Simulation summary

When CsNaSe (P4/nmm) is calculated with the Bethe-Salpeter equation (on r2SCAN's bands), the BSE-calculated electron–hole binding energy of the lowest-lying spin-singlet exciton is 0.306 eV, the energy of the first bright exciton relative to the lowest singlet exciton is 0.000 meV, the total oscillator strength f_tot of the first bright exciton is 1.29 per nm³ and the oscillator strength of the first bright exciton along its strongest polarization direction is 1.9 per nm³.

We ran PBEsol on MgAg5 (P-3m1) and found that its minimum eigenvalue of the electron-phonon resistivity tensor ρ_e-ph at 300 K is 2.67 μΩ·cm, its resistivity anisotropy ρ_max/ρ_min is 1.03 and its resistivity of a square wire of width 8 nm at 300 K is 10.4 μΩ·cm.

We ran PBEsol on MgAgAs (F-43m) and found that its electronic density of states near the Fermi level (within about 0.2 eV) is 0.109 states/eV per atom, its isotropic shear modulus μ (Hill approximation) is 12.99 GPa, its aggregate Young's modulus Y (VRH) is 36.85 GPa, its second-order elastic constant C11 is 79.20 GPa, its second-order elastic constant C12 is 73.32 GPa and its second-order elastic constant C44 is 30.64 GPa.

When NiVF8 (P2/c) is calculated with r2SCAN+U, the magnetic moment per atom is 0.0 μB per atom.

When ordered Si0.5Ge0.25Sn0.25 (Pmm2) (biaxially strained by +1.5% in the (001) plane) is calculated with PET-OMAD-S (machine-learned potential), the min. optical phonon freq. at Γ (imag. as negative) is 73.09 cm-1.

We ran r2SCAN+rVV10 on BaRhSi (P213) and found that its average volume per atom is 24 Å³ per atom.

When Mg2BN2Br (C2/m) is calculated with r2SCAN, the magnetic moment per atom is 0.0 μB per atom.

When Tl6O2Se (P31m) is calculated with r2SCAN+rVV10, the volumetric mass density is 9.64 g/cm3, the signed distance to the hull of all other phases (positive above) is 38 meV/atom and the E_coh is 3.06 eV/atom.

When ThRh2 (P63/mmc) is calculated with r2SCAN, the lowest principal value of ρ_e-ph at 300 K from the r2SCAN functional is 42.13 μΩ·cm.

We ran PBE on the (001) surface of ZrTiO4 (P2/c) (10.3 Å film) and found that its calculated E_g^dir is 2.318 eV. Experimentally, bulk ZrTiO4 (alloy, Pbcn) has a band gap of 3.65 eV (diffuse reflectance at room temperature).

We ran rev-vdW-DF2 on a sheet of NbSSe (P63mc) (4 layers) and found that its cleaving energy is 0.5 J m⁻².

When hcp hafnium (P63/mmc) is calculated with PBE, the volumetric mass density is 13.15 g/cm3, the signed distance to the hull of all other phases (positive above) is 0 meV/atom, the E_coh is 6.41 eV/atom and the electronic density of states at the Fermi level N(E_F) is 0.72 per eV per atom. Measurements on it find a density of 13.31 g/cm³ (α, hexagonal, 293 K) and a cohesive energy of 619 kJ/mol, or 6.42 eV per atom (0 K).